With the Hubbard-I limit (on PBEsol, with multiplets scaled to measurement), we obtain for NdTlS<sub>2</sub> (#227) a f-ion valence in the Hubbard-I approximation of 3 and a valence-band-to-f charge-transfer energy in the Hubbard-I approximation of 3.2 eV. Calculations on Ge<sub>23</sub>Si<sub>4</sub> (#227) with r2SCAN+rVV10 yield a static relative permittivity of 15.4. With r2SCAN+rVV10, we obtain for CrWO4 (C2/m) a maximum local magnetic moment of 2.33 μ_B, a spontaneous magnetization of 0.00 T and a ferromagnetic stabilization energy relative to the lowest competing magnetic order of -39 meV per magnetic atom. With r2SCAN, we obtain for Ti<sub>2</sub>PbBaO<sub>6</sub> (#38) a ρ of 6.95 g/cm³, an energy relative to the most stable decomposition products of 7 meV atom⁻¹ and an E<sub>coh</sub> of 6.10 eV per atom.